Computed values

orthorhombic inverse perovskite Ca3OSi in #62, at 3 GPa by PET-OMat-S (machine-learned potential) → average volume per atom 20 Å³ per atom; vs experiment: Ca3OSi (Pnma) at ambient pressure: volume 20.98 Å³/atom (diffraction)
Al2Br8KRb in #148 by r²SCAN+rVV10 → electron DOS effective mass 0.37 m_e, effective density of states in the conduction band at 300 K 5.7e+18 cm⁻³, ΔE to next CB 1.12 eV, m_h 8.8 m_e, m*_DOS,h 15 m_e, effective valence band density of states (300 K) 1.5e+21 cm⁻³
Pd2Tl3 in #164 by PBEsol → electronic DOS in a window of about ±0.2 eV centered on the Fermi energy 0.286 states/eV per atom
AsAu2Ba4P in #10, free holes by HSE06 + spin-orbit coupling → peak thermoelectric power factor per relaxation time at 300 K 9.6 ×10¹⁰ W/(m K² s), peak thermoelectric power factor per relaxation time at 600 K 15 ×10¹⁰ W/(m K² s), peak thermoelectric power factor per relaxation time at 900 K 19 ×10¹⁰ W/(m K² s)
Cu3Ge5K2O14 in #2 by r²SCAN → elastic tensor component C45 -7.1 GPa, elastic tensor component C46 0.9 GPa, elastic tensor component C56 -12.8 GPa
AgS3Ta in #11 by r²SCAN+rVV10 → energy above the convex hull 54 meV per atom, crystal binding energy relative to isolated atoms 4.91 eV/atom, crystal density 6.61 g cm⁻³, formation energy with SOC -0.757 eV/atom; vs experiment: AgS3Ta (phase not stated): density 6.82 g/cm³ (orthorhombic, layered)
AgCu4Zr in #216 by r²SCAN → Re(ε) at 633 nm -3.2, dielectric loss factor ε″ at 633 nm wavelength 24
BrPZn2 in #122 by PBEsol (remark: without LO-TO splitting) → maximum zone-center phonon frequency (no LO-TO splitting) 409 cm-1
Pd15SbZn4 in #123, 121Sb Mössbauer resonance by r²SCAN → Sb isomer shift relative to InSb 0.26 mm/s, Mössbauer quadrupole coupling of antimony -0.83 mm/s, EFG V_zz (Sb) 1.90 ×10²¹ V/m², Sb quadrupolar asymmetry parameter η_Q 0.00
C16H16N6O8 in #5 by r²SCAN+rVV10 → average C Bader charge 0.32 e, average H Bader charge 0.27 e, average O Bader charge -0.73 e, average N Bader charge -0.61 e
CeO8PbSr4 in #10 by HSE06 → calculated E_g 3.1 eV
BeO7Si2Sr2 in #113 by r²SCAN → elastic tensor component C11 199 GPa, elastic tensor component C12 77.2 GPa, elastic tensor component C13 66.9 GPa, elastic tensor component C33 194 GPa, elastic tensor component C44 55.6 GPa, elastic tensor component C66 80.2 GPa
AlCoLa in #14, (010) face, 8.8 Å film by HSE12 (remark: doubtful: it includes the strain energy of another functional's geometry) → surface energy σ 1.1 J/m²
GaLu6Ni2 in #71, (100) face, no spin by r²SCAN → work function Φ 3.0 eV
Ba2PdTaO6 in Fm-3m by HSE06 → calculated E_g 0.0 eV
K(UO2)2(C2O4)2(OH)·2H2O in P21/m by HSE06 → calculated E_g 4.3 eV